DFT results

compound & symmetry & theory & remark & result \\
\hline
La2SeS2 & Immm & r2SCAN+rVV10 & - & energy above hull 111 meV/atom; cohesive energy 5.84 eV/atom; density 4.24 g/cm³ \\
NpAg$_5$Br$_{12}$ & P$\bar{1}$, no. 2 & r2SCAN+rVV10 & - & energy above hull 5 meV/atom; cohesive energy 2.84 eV/atom; density 5.63 g/cm³ \\
Sr$_2$Cs$_3$Br$_4$Cl$_3$ & Imm2, no. 44 & r2SCAN+rVV10 & - & energy above hull 45 meV/atom; cohesive energy 3.74 eV/atom; density 3.45 g/cm³ \\
AgSr$_3$ & Pnma, no. 62 & r2SCAN & - & energy above hull 0.0 meV/atom; cohesive energy 2.21 eV/atom; density 3.58 g/cm³ \\
HoTb$_2$Rb$_3$Te$_6$ & C2/m, no. 12 & r2SCAN+rVV10 & 4f levels left out & energy above hull 0.0 meV/atom; density 5.68 g/cm³ \\
Mo$_5$Fe$_3$Co$_2$Sr$_{10}$O$_{30}$ & P$\bar{1}$, no. 2 & r2SCAN+U & One compound that might be among its lowest competing phases, Sr20CoFe9Mo10O60 (from the Materials Project, space group P-1, with 200 atoms in its primitive cell), went uncalculated, so the energy above the hull may be too low & energy above hull 9 meV/atom \\
Mo2O2(PO4)(P2O7) & P-1 & r2SCAN+U & - & energy above hull 0.0 meV/atom; density 3.13 g/cm³ \\
FeCoFrF$_6$ & Imma, no. 74 & r2SCAN+U & - & energy above hull 0.0 meV/atom; density 5.18 g/cm³; formation energy with spin-orbit coupling -2.685 eV/atom \\